Simulation summary

| Crystal | Space group | Case | Functional | Remark | Result | measured |
|---|---|---|---|---|---|---|
| SrPd2Si2 | I4/mmm, tetragonal | - | GGA-PBEsol | - | theoretical density 6.536 g/cm3; mean nearest-neighbour (NN) spacing 2.624 Å; a 4.267 Å; length of lattice vector c 9.952 Å; mean Pd-site bond distance (CN = 4) 2.462 Å | a = 4.31 Å |
| NaPb3 | Pm-3m, cubic | - | r²SCAN | - | wavenumber of the lowest-lying optical phonon at the Brillouin zone centre (negative if imaginary) 36.43 cm⁻¹ | - |
| YCuAs2 | P4/nmm | - | r²SCAN+rVV10 | - | transport spin polarization (negative if minority spins dominate) 0.0 %; rms Fermi velocity 11.10 10⁵ m/s; ωp,min over all directions 1.23 eV; electron mean free path–resistivity product λρ_0 20.4 10⁻¹⁶ Ω m²; resistivity times electron mean free path along the axis where the product is smallest 14.0 10⁻¹⁶ Ω m²; ρλ along the worst axis 287.8 10⁻¹⁶ Ω m² | - |
| manganese tungsten oxide | C2/m, monoclinic | - | r²SCAN+rVV10 | - | total magnetic moment per atom 0.00 μB per atom | - |
| MnUNS | P4/nmm, tetragonal | - | r²SCAN+rVV10 | - | total magnetic moment per atom 0.50 μB per atom | - |
| 2H-stannic sulfide | P-3m1, trigonal | two-dimensional crystal, 2-layer stack | PBEsol+D3(BJ) | - | cleavage energy Ecl 0.52 J m⁻² | - |
| RbBiZnTe3 | Cmcm | - | r²SCAN+rVV10 | - | calculated band gap Eg 0.61 eV | - |
| BaClF | P213 | - | r²SCAN0 | - | calculated smallest direct gap 8.31 eV; theoretical density 3.90 g/cm3; formation energy with respect to competing phases 100 meV per atom | BaClF (phase not stated): density = 4.51 g/cm³ (291 K, tetragonal) |
| CaCu5-type LaCu5 | P6/mmm, hexagonal | - | r²SCAN | - | phonon contribution to the basal-plane electrical resistivity at 300 K 34.22 μΩ·cm; phonon-limited electrical resistivity ρc at 300 K 14.86 μΩ·cm; EPC constant λ 0.504; mean free path le of conduction electrons at 300 K 5.025 nm | - |
| TlSiH2Br | P21/m, monoclinic | - | DD-RSH-CAM with spin-orbit coupling | - | calculated band gap Eg 3.38 eV | - |
| rock-salt magnesium monosulfide | - | under +1.5% shear between [110] and [001] | PBEsol on HSE06 bands + SOC | - | electron mobility (directional average, 300 K) 139.7 cm²/(V s) | - |
| Sr3Cd2As4 | C2/m, monoclinic | - | r²SCAN+rVV10 | - | theoretical density 5.50 g/cm3; formation energy with respect to competing phases 9 meV per atom; cohesive energy of the solid 3.31 eV atom⁻¹; electronic DOS g(EF) 0.09 per eV per atom | - |
| Ga2BiAs | P-4m2 | - | r²SCAN+rVV10 | - | width of the spectral range with hyperbolic behavior 0.00 eV; metric chroma (C*) 0.00; lightness L* 69; a* value 0.00; CIELAB b* 0.00; α_sol (flat surface) 58 % | - |
| NaGa3 | I-4m2, tetragonal | - | r²SCAN | - | theoretical density 4.28 g/cm3; formation energy with respect to competing phases 68 meV per atom; cohesive energy of the solid 2.52 eV atom⁻¹; electronic DOS g(EF) 0.00 per eV per atom | - |
| Ca3Rh2Be2Si4 | Immm, orthorhombic | - | r²SCAN | - | volume 17.7 Å3/atom | - |
| ordered Na1.25Li0.75Te | P-43m, cubic | - | DFT-LDA | - | hole effective mass mh* harmonically averaged over directions 0.559 m_e; GH 11.96 GPa; E_Hill 30.96 GPa; highest Γ-point phonon frequency of the simulation cell 285.3 cm⁻¹; E_mix (ref. Li2Te and Na2Te, both Fm-3m) 39.58 meV per atom; νH 0.294 | - |
| AcGaGe | I41md | (112) surface | r²SCAN | - | E_surf 0.77 J m⁻² | - |
| LuHf2Rh2Sb3 | Imm2, orthorhombic | - | r²SCAN | - | rigidity modulus 54 GPa; Young modulus 140 GPa | - |
| ordered In0.5Ga0.5N | R3m, rhombohedral | - | GGA-PBEsol | without LO-TO splitting | highest phonon wavenumber at q = 0 (without LO–TO splitting) 648 cm⁻¹ | - |
| Cr3O4(OH)2 | C2/m, monoclinic | - | r²SCAN+U | - | FM stabilisation energy against the most favourable competing order 5.6 meV per magnetic atom | - |
| TiNiSiH | P-6m2, hexagonal | - | GGA-PBEsol | - | volume 10.4 Å3/atom | - |
| NaGe6As6 | C2/m, monoclinic | - | r²SCAN+rVV10 | - | calculated band gap Eg 0.00 eV | - |
| LiNi2FeO4 | Imma, orthorhombic | - | r²SCAN+U | - | formation energy -1.56 eV atom⁻¹ | - |
| caesium lithium molybdate | Cm, monoclinic | - | r²SCAN | - | optical dielectric constant 2.59 | CsLiMoO4 (cubic, point group -43m, F-43m): electronic permittivity = 2.468 (single crystal, prism coupling with Sellmeier fit) |
| Th(SO4)(SeO4) | I-4m2, tetragonal | - | r²SCAN | - | theoretical density 4.86 g/cm3; cohesive energy of the solid 5.02 eV atom⁻¹ | - |
| Ga2AlP2As | I-4m2 | - | revTPSS | - | hole effective mass mh* harmonically averaged over directions 0.227 m_e | - |
| H-phase Ti2AlC | - | +0.75% (0001) biaxial strain | SevenNet-l3i5 (machine-learned potential) | - | strain energy 1.390 meV per atom; mean in-plane stress σ∥ (positive = tensile) 2.110 GPa | - |
| Li15Y3Cu2 | P4/mmm, tetragonal | - | r²SCAN | - | theoretical density 1.93 g/cm3; formation energy with respect to competing phases 17 meV per atom; cohesive energy of the solid 2.22 eV atom⁻¹; electronic DOS g(EF) 0.52 per eV per atom | - |
| NiCu2Ag | P4/mmm, tetragonal | - | DFT-LDA | doubtful | ⟨vF⟩ 5.351 10⁵ m/s | - |
| Ge2Sb2S5 | P-3m1 | - | rev-vdW-DF2 | doubtful | hole effective mass mh* harmonically averaged over directions 0.415 m_e | - |
| Na2S2O3 | Cm | - | r²SCAN+rVV10 | - | total magnetic moment per atom 0.00 μB per atom | - |
| Cs2CdIBr3 | P4/nmm, tetragonal | - | HSE | - | calculated smallest direct gap 3.30 eV | - |